According to r²SCAN+rVV10, trigonal TlAgNpBr$_{6}$ (No. 163) has a calculated least direct gap of 1.06 eV and a calculated band gap with spin-orbit coupling of 1.01 eV.

According to r²SCAN+rVV10, orthorhombic VOF$_{3}$ (vanadyl trifluoride) (No. 29) has a calculated least direct gap of 3.44 eV.

At the HSE06 level, rhombohedral Li$_{3}$Tl$_{3}$MnCl$_{8}$ (No. 166) shows a calculated least direct gap of 3.02 eV and a calculated band gap with spin-orbit coupling of 2.72 eV.

According to r²SCAN, rhombohedral Na$_{2}$TiPoO$_{6}$ (No. 146) has a calculated least direct gap of 1.94 eV and a calculated band gap with spin-orbit coupling of 1.92 eV.

At the HSE06 level, juangodoyite Na$_{2}$Cu(CO$_{3}$)$_{2}$ shows a calculated least direct gap of 4.30 eV.

According to r²SCAN, hexagonal Gd(BF$_{4}$)$_{3}$ (No. 176) has a calculated least direct gap of 5.56 eV.

At the HSE06 level, Pb2HfTiO6 (Pc) shows a calculated least direct gap of 3.84 eV and a calculated band gap with spin-orbit coupling of 3.59 eV.

At the HSE06 level, monoclinic CaGe$_{4}$O$_{9}$ (No. 5) shows a calculated least direct gap of 5.17 eV and a calculated band gap with spin-orbit coupling of 5.17 eV.

According to HSE06, Cs2KLuSb2 (Ibam) has a calculated least direct gap of 1.92 eV, a calculated band gap with spin-orbit coupling of 1.88 eV and a calculated least direct gap with spin-orbit coupling of 1.88 eV.

At the r²SCANh level, monoclinic Na$_{5}$Cu$_{3}$Ti$_{4}$O$_{12}$ (No. 12) shows a calculated least direct gap of 2.47 eV, a density of 4.23 g/cm³ and an energy above competing phases of 13 meV/atom.

Experiment gives K2Ce(PO4)2 (P21/c) a band gap of 2.46 eV (optical absorption). According to PBE, tetragonal K$_{2}$Ce(PO$_{4}$)$_{2}$ (No. 141) has a calculated least direct gap of 1.44 eV.

At the HSE06 level, tetragonal RuCrO4 (I4_1md, no. 109) shows a calculated least direct gap of 0.96 eV.

According to GW (G₀W₀@r²SCAN), monoclinic LiAuF$_{4}$ (lithium tetrafluoroaurate) (No. 15) has a calculated least direct gap of 6.46 eV, a quasiparticle weight at valence top of 0.79, a quasiparticle weight at conduction bottom of 0.81, a calculated band gap with spin-orbit coupling of 6.35 eV and a calculated least direct gap with spin-orbit coupling of 6.37 eV.

At the GW (G₀W₀@r²SCAN) level, MgCd4Se5 (I-4) shows a calculated least direct gap of 2.25 eV, a quasiparticle weight at valence top of 0.78, a quasiparticle weight at conduction bottom of 0.81, a calculated band gap with spin-orbit coupling of 2.13 eV and a calculated least direct gap with spin-orbit coupling of 2.13 eV.

According to r²SCAN+U, HgNi8O9 (R-3m) has a calculated least direct gap of 1.29 eV.

According to HSE06, monoclinic Tl$_{2}$FeCl$_{4}$ (No. 4) has a calculated least direct gap of 3.48 eV and a calculated band gap with spin-orbit coupling of 3.33 eV.

According to HSE06, hexagonal BaNdZn$_{3}$GaO$_{7}$ (No. 186) (remark: 4f levels left out) has a calculated least direct gap of 3.92 eV.

According to HSE06, Ba2LaAg5O6 (C2/m) has a calculated least direct gap of 2.42 eV and a calculated band gap with spin-orbit coupling of 2.03 eV.

At the r²SCAN level, orthorhombic MgTe$_{2}$ (magnesium ditelluride) (No. 58) shows a calculated least direct gap of 1.06 eV.

According to r²SCAN, Na2YBe2Ni7Al12O36 (Pm) has a calculated least direct gap of 1.09 eV.

At the HSE06 level, monoclinic Ba$_{2}$PaBr$_{8}$ (No. 12) shows a calculated least direct gap of 3.19 eV.

According to HSE06, tetragonal BiPaSi$_{2}$O$_{8}$ (No. 119) has a calculated least direct gap of 3.63 eV, a calculated band gap with spin-orbit coupling of 3.31 eV and a calculated least direct gap with spin-orbit coupling of 3.38 eV.

At the r²SCAN+rVV10 level, cubic Ag$_{3}$TaS$_{4}$ (No. 215) shows a calculated least direct gap of 2.55 eV.

When Sb2Se3 (Pnma) is measured, the smallest direct gap is 1.17 eV (orthorhombic, 298 K). According to mBJ, orthorhombic Sb2Se3 (Pnma) (on the r2SCAN+rVV10 structure) has a calculated least direct gap of 1.30 eV.

At the HSE06 level, trigonal AsP$_{7}$ (No. 156) shows a calculated least direct gap of 2.45 eV and a density of 2.27 g/cm³.

According to HSE06, monoclinic Tl$_{3}$BiSb$_{2}$Te$_{6}$ (No. 12) has a calculated least direct gap of 0.40 eV, a calculated band gap with spin-orbit coupling of 0.16 eV and a calculated least direct gap with spin-orbit coupling of 0.16 eV.

At the HSE06 level, tetragonal LiBiO$_{2}$ (No. 99) shows a calculated least direct gap of 2.56 eV.

According to HSE06, monoclinic Li$_{4}$Ni$_{3}$Ti$_{2}$O$_{9}$ (No. 12) has a calculated least direct gap of 3.78 eV.

According to HSE06, Hg2Cd2ZnTe5 (I-4m2) has a calculated least direct gap of 0.88 eV, a calculated band gap with spin-orbit coupling of 0.58 eV and a calculated least direct gap with spin-orbit coupling of 0.58 eV.

At the HSE06 level, trigonal RaMg$_{2}$Bi$_{2}$ (No. 164) shows a calculated least direct gap of 0.85 eV, a calculated band gap with spin-orbit coupling of 0.20 eV and a calculated least direct gap with spin-orbit coupling of 0.20 eV.

According to HSE06, monoclinic Sr$_{2}$EuMoO$_{6}$ (No. 12) has a calculated least direct gap of 0.29 eV.

At the HSE06 level, orthorhombic PrTeI (No. 59) (remark: 4f levels left out) shows a calculated least direct gap of 0.94 eV, a calculated band gap with spin-orbit coupling of 0.81 eV and a calculated least direct gap with spin-orbit coupling of 0.81 eV.